DFT results

CaRh₂O₄ in Pnma by r2SCANh → average volume per atom 10.7 Å³/atom [experimental value: volume 10.48 Å³/atom (diffraction)]
MgLa2GeO6 in R-3, +2% uniaxial strain along [11-20] by PET-OMAD-S (machine-learned potential) → average volume per atom 12.0 Å³/atom
Hg2Mn2SF6 in Fd-3m by r2SCAN+U → average volume per atom 15.2 Å³/atom [experimental value: volume 14.94 Å³/atom (diffraction)]
CdHgSeTe in Pmm2 by Stillinger-Weber (force field) → average volume per atom 30.8 Å³/atom
SbP₃S₂Se₄ in Cm by MACE-MPA-0+D3(BJ) (machine-learned potential) → average volume per atom 24.1 Å³/atom
LiAgPb₂Br₆ in R3 by r2SCAN+rVV10 → average volume per atom 30.0 Å³/atom
Ca₂BiScO₆ in P2₁/c by HSE06 → average volume per atom 12.8 Å³/atom
ScIrGa₂ in Cmcm, under uniaxial strain of +3% in the [010] direction by vdW-DF2 → average volume per atom 18.6 Å³/atom